Simulation summary

Ag1 La8 Mg2 [C2/m]
functional: r²SCAN
unscreened intraband plasma energy: 2.45 eV
lowest principal unscreened plasma frequency: 2.22 eV
position of the lowest plasmon resonance: 10.24 eV
quasi-static Q_LSPR (−ε1/ε2) at 633 nm: 0.62
fraction of incident sunlight absorbed by an opaque specimen: 32 %
visible transmittance T_vis at a film thickness of 10 nm: 23 %

Ag2 Se2 Si1 Te2 Zn1 [C2]
functional: GGA-PBEsol
formation enthalpy: -0.20 eV/atom

Ca8 Ga1 Zn2 [Cm]
functional: r²SCAN
electron occupation of the 3d subshell per zinc atom: 10
centre of gravity of the occupied Zn 3d states with respect to the Fermi energy: -7.19 eV
electron occupation of the 4s subshell per gallium atom: 1.7
centre of gravity of the occupied Ga 4s states with respect to the Fermi energy: -5.73 eV
electron occupation of the 4p subshell per gallium atom: 3.8
centre of gravity of the occupied Ga 4p states with respect to the Fermi energy: -1.15 eV

Mg(H₂PO₄)₂·2H₂O [P2₁/c], mobile electrons
functional: HSE06+SOC
Seebeck coefficient S at T = 900 K and doping concentration 1e+18 cm⁻³: -547 μV K⁻¹
Seebeck coefficient S at T = 900 K and doping concentration 1e+19 cm⁻³: -350 μV K⁻¹
Seebeck coefficient S at T = 900 K and doping concentration 1e+20 cm⁻³: -167 μV K⁻¹

C1 Nd1 Ni1 [P4₂/mmc]
functional: r²SCAN
shear modulus G: 53 GPa
elastic modulus (E): 141 GPa

B2 Co1 Fe1 [P2₁/m], j: 0.2, double counting: fixed, bands: r2scan, kelvin: 600
functional: r²SCAN+DMFT at 600 K with J = 0.2 eV and a fixed double counting, paramagnetic, with an assumed rate for phonons
remark: with mostly assumed scattering
DMFT resistivity in the paramagnetic state at 600 K: 97 μΩ-cm
S(600 K) from paramagnetic DMFT: 5.3 μV K⁻¹

Sr6PtAu2 [Pnnm]
functional: r²SCAN
V/N: 40.8 Å^3/atom

P6322 BaAl2O4(0001) on P21/c La2Si2O7(001)
functional: r²SCAN+rVV10
work of interfacial separation: 2.00 J/m²
minimum distance across the interface d_min: 1.75 angstrom
dipole-induced potential shift at the interface: -0.18 eV

As3 Ba1 Be1 Pa1 [P2₁/m]
functional: r²SCAN+rVV10
absolute value of eQV_zz/h at the beryllium nucleus: 0.162 MHz
highest NQR transition frequency for Be: 0.082 MHz

Sr2LuRuO6 [P4/mmm]
functional: vdW-DF2
remark: not the ground state
near-Fermi-level density of states (DOS, window half-width ≈ 0.2 eV): 0.377 states/eV per atom
largest single-site spin moment (m_max): 1.694 μB
experiment: Sr2LuRuO6 (P21/c): ordered moment 2.1 μB (for Ru, by neutron diffraction)

K2GaNpCl6 [R3]
functional: r²SCAN+U
opposite-spin valence band edge below the VBM: 1.10 eV
energy separation between the spin-up and spin-down conduction band minima: 0.72 eV

Fe4Rh2Pd2Pt [C2/m]
functional: r²SCAN
product of resistivity and electron mean free path along the least favourable axis: 17.5 ×10⁻¹⁶ Ω m²
transport spin polarization Pt: 65 %

F12 Rb1 Tl2 V3 [R-3m]
functional: r²SCAN+U
energy above hull (E_hull): 8 meV/atom
ρ: 4.98 g/cc
spin-orbit-corrected formation energy per atom: -2.927 eV/atom

Mo3 Ta1 V1 [Cmcm]
functional: r²SCAN
average Bader volume of Ta: 15.3 Å^3
average Bader volume of V: 11.1 Å^3
average Bader volume of Mo: 17.1 Å^3

rubidium copper trichloride [C2/c]
functional: r²SCAN+rVV10 shifted to the HSE06 gap
RI (long-wavelength limit): 1.83
ε∞: 3.34
RI at 589 nm: 1.92
Δn(λ → ∞): 0.144
birefringence Δn at 589 nm: 0.211
direct absorption onset at α = 1 μm⁻¹: 2.72 eV

LaGeBO5 [P31], Al on Ge's site
functional: r²SCAN with HSE06 band edges
emission linewidth at 300 K for electron capture by the 0 charge state: 0.74 eV